Simulation summary

With rev-vdW-DF2, we obtain for ordered GaTe0.5Se0.25S0.25 [Pm] (+2% uniaxial deformation along [010]) a mean atomic volume of 27.4 A^3/atom.
Calculations on metacinnabar (HgS) (+3.6% uniaxial deformation along [110]) with LDA yield a mean atomic volume of 24.9 A^3/atom. Measurements on unstrained HgS (F-43m) find a volume of 25.05 Å³/atom (diffraction).